Boltzmann equation in the hybrid HSE06 predicts that NaGd2Te3 [Immm] (remark: without scattering by electrons or spins, k-mesh untested; metallic, and in good metals electrons carry most of the heat; the lattice part leaves out scattering by electrons, so may be too high) has a ratio of largest to smallest principal lattice thermal conductivity at 300 K from the phonon Boltzmann equation at the HSE06 level of 1.78, a lowest principal lattice thermal conductivity (LTC) at 300 K from an HSE06 phonon BTE calculation of 3.42 W m-1 K-1 and an orientation-averaged phonon thermal conductivity at 300 K calculated with the HSE06 hybrid functional of 4.47 W m-1 K-1.

r2SCAN+rVV10 with HSE06 band edges predicts that the point defect Zr_Sb in rhombohedral antimony(III) iodide has a (+1/0) defect level above the top of the valence band of 1.77 eV, a (+1/0) defect level below the bottom of the conduction band of 0.84 eV, a (0/−1) defect level above the top of the valence band of 1.82 eV, a (0/−1) defect level below the bottom of the conduction band of 0.79 eV, a (−1/−2) defect level above the top of the valence band of 2.01 eV and a (−1/−2) defect level below the bottom of the conduction band of 0.60 eV.

r2SCAN predicts that Hf3ZrPt2 [P4mm] has a calculated bandgap of 0.00 eV.

r2SCAN shifted to the HSE06 gap gives ScPaVO6 [C2] a n(589 nm) at 33° from the a axis of 2.21, a n (λ = 589 nm, E at 33° to c) of 2.28 and a refractive index nb at 589 nm of 2.31.

r2SCAN with spin–orbit coupling predicts that holes in MgTiIrGa [F-43m] (remark: The undoped crystal's own electrons and holes change the coefficient by 10 μV/K or more up to 10¹⁸ per cm³ at 900 K, and the second set's often at heavier doping and lower temperature too. Those values hang on the gap, and on giving electrons and holes the same relaxation time. HSE06 gives these bands a gap of 1.49 eV) has a thermoelectric power at 600 K and a carrier density of 1e+18 cm⁻³ of 731 μV K⁻¹, a thermoelectric power at 600 K and a carrier density of 1e+19 cm⁻³ of 533 μV K⁻¹, a thermoelectric power at 600 K and a carrier density of 1e+20 cm⁻³ of 339 μV K⁻¹ and a thermoelectric power at 600 K and a carrier density of 1e+21 cm⁻³ of 176 μV K⁻¹.

r2SCAN gives Cr substituting for Ti (site 2 of 2) in gamma-Ti3O5 [C2/c] (1 in 12) (remark: doubtful: the cells may be in different spin or electronic states, so their differences needn't come from the stated change) an average DOS within approximately ±0.4 eV of the Fermi level of 0.474 states/eV per atom.

r2SCAN+U gives CuMg(SO4)2 [P21/c] an energy above the convex hull of 0.0 meV per atom and a density ρ of 3.36 g/cm^3.

r2SCAN+rVV10 predicts that CsInH [R-3m] has an E_form of -0.29 eV/atom.

r2SCAN+U gives AuV2O6 [P-1] a density of states effective mass for electrons of 3.8 m₀, an effective conduction band density of states (300 K) of 1.9e+20 cm⁻³, a spacing of the two lowest conduction bands in the spin channel of the CBM of 0.62 eV, a mh* of 15 m₀, a DOS effective mass m*_DOS (holes) of 17 m₀ and a valence band effective density of states Nv at 300 K of 1.7e+21 cm⁻³.

r2SCAN predicts that scheelite-type LuVO4 [I41/a] (+1.6% uniaxial strain along [100]) (remark: doubtful) has a direction-averaged hole mass mh (harmonic mean) of 2.062 m₀.

HSE06 with spin–orbit coupling gives p-type carriers in Mg5Si2O8F2 [P21/c] a thermoelectric power at 300 K and a carrier density of 1e+18 cm⁻³ of 698 μV K⁻¹, a thermoelectric power at 300 K and a carrier density of 1e+19 cm⁻³ of 499 μV K⁻¹, a thermoelectric power at 300 K and a carrier density of 1e+20 cm⁻³ of 303 μV K⁻¹ and a thermoelectric power at 300 K and a carrier density of 1e+21 cm⁻³ of 117 μV K⁻¹.

r2SCAN with HSE06 band edges gives Mo on Mg's site in β-MgMoO4 [C2/m] (site 4i at 0.2 0 0.36) a (+3/+2) defect level above the top of the valence band of 1.24 eV, a (+3/+2) defect level below the bottom of the conduction band of 3.95 eV, a (+2/+1) defect level above the top of the valence band of 2.23 eV and a (+2/+1) defect level below the bottom of the conduction band of 2.97 eV.

r2SCAN predicts that the (10-12) BiScTeO6 surface [P-31c] (O-terminated, with O and O beneath) has a calculated band gap at the surface of 2.53 eV.

PET-OMAD-S (machine-learned potential) predicts that Ba2Lu2AgAuSe2Te4 [Amm2] has a wavenumber of the lowest-lying optical phonon at the Brillouin zone centre (negative if imaginary) of 21.98 cm-1.

SevenNet-0 (machine-learned potential) gives Ru2Cu2Zn3Cd [Fmmm] (ε_biax = +2% in the (001) plane, all other strains zero) a wavenumber of the lowest-lying optical phonon at the Brillouin zone centre (negative if imaginary) of 37.99 cm-1.

r2SCAN+rVV10 predicts that C15H17ClO [P21] has a number of 2p electrons per carbon atom in filled states of 2.9, a C 2p-band center vs. VBM (occupied states) of -4.51 eV, a number of 1s electrons per hydrogen atom in filled states of 0.7, a H 1s-band center vs. VBM (occupied states) of -4.91 eV, a number of 2p electrons per oxygen atom in filled states of 4.6 and an O 2p-band center vs. VBM (occupied states) of -3.09 eV.

r2SCAN predicts that Ca4Cl5F3 [Pm] (remark: doubtful: the cell and its end members may not have kept one structure) has an excess enthalpy over a mechanical mixture of Pnma CaF2 and Pnma CaCl2 of 35.26 meV per atom.

r2SCAN+U predicts that La2CuPtO6 [P21/m] has a number of 5d electrons per lanthanum atom in filled states of 1.1, a La 5d-band center vs. VBM (occupied states) of -3.37 eV, a number of 4f electrons per lanthanum atom in filled states of 0.2, a La 4f-band center vs. VBM (occupied states) of -2.36 eV, a number of 3d electrons per copper atom in filled states of 9.2 and a Cu 3d-band center vs. VBM (occupied states) of -3.63 eV.

HSE06 gives SrMgSnSe4 [Fdd2] (based on the r²SCAN-rVV10 crystal structure) a calculated bandgap of 2.84 eV. Experimentally, SrMgSnSe4 (orthorhombic) has a band gap of 1.8 eV.

r2SCAN+rVV10 predicts that V3Sb(110) grown on ZrTe3(001) has a work of separation per unit area of 3.02 J m⁻², a shortest nearest-neighbour distance across the interface of 2.53 Å and a Φ(V3Sb) − Φ(ZrTe3) of -1.16 eV.

HSE06 gives LaCu2B2C [I4/mmm] an average DOS within approximately ±0.2 eV of the Fermi level of 0.222 states/eV per atom.

r2SCAN gives Sr2ZrIr4Ge3 [P-4m2] an imaginary part of the interband dielectric function at 3 eV of 17 and an imaginary part of the interband dielectric function at 5 eV of 7.8.

PBEsol predicts that Ge7SiC4 [P3m1] has an average DOS within approximately ±0.4 eV of the Fermi level of 0.250 states/eV per atom.

r2SCAN gives SmCo2Ge2 [I4/mmm] a L* value of 72, a redness (a*) of -1, a colour coordinate b* of 2 and a C*ab of 2.

r2SCAN gives La2ON [R-3m] an average Bader volume of La of 20.4 Å^3, an average Bader volume of O of 14.2 Å^3 and an average Bader volume of N of 15.9 Å^3.

PBEsol gives Pt2Ni2CuRu3 [Fmmm] (ε_biax = +2% in the (001) plane, all other strains zero) a wavenumber of the lowest-lying optical phonon at the Brillouin zone centre (negative if imaginary) of 60.18 cm-1.

r2SCAN gives Hf on Al's site next to a vacancy of La in rhombohedral LaAlO3 [R-3c] a complex binding energy ((Hf_Al-V_La)[−2] formed from Hf_Al[+1] + V_La[−3], positive means attraction) of 0.78 eV.

PBEsol gives L10 VRh a mean atomic volume of 13.2 Å^3/atom. When it is measured, the volume is 13.58 Å³/atom (diffraction).

r2SCAN gives K2Mg2PoO6 [C2/m] a number of 3p electrons per potassium atom in filled states of 6.0, a K 3p-band center vs. VBM (occupied states) of -11.80 eV, a number of 6p electrons per polonium atom in filled states of 1.3, a Po 6p-band center vs. VBM (occupied states) of -4.05 eV, a number of 2p electrons per oxygen atom in filled states of 5.2 and an O 2p-band center vs. VBM (occupied states) of -1.49 eV.

HSE06 with spin–orbit coupling predicts that Bi2MgTe4 [R-3m] has an undoped conductivity σ divided by scattering time τ at 300 K of 0.028 ×10¹⁸ per Ω m s, an undoped conductivity σ divided by scattering time τ at 600 K of 0.36 ×10¹⁸ per Ω m s and an undoped conductivity σ divided by scattering time τ at 900 K of 1.1 ×10¹⁸ per Ω m s.

HSE06 gives Lu6Y4Te15 [C2/m] a calculated direct gap Eg^dir of 1.77 eV and a calculated electronic band gap Eg with SOC included of 0.83 eV.

r2SCAN predicts that PtAg [P-6m2] has an orbital-resolved DOS at EF for Pt 5d (eV⁻¹ per Pt atom) of 0.54 and an orbital-resolved DOS at EF for Ag 4d (eV⁻¹ per Ag atom) of 0.038.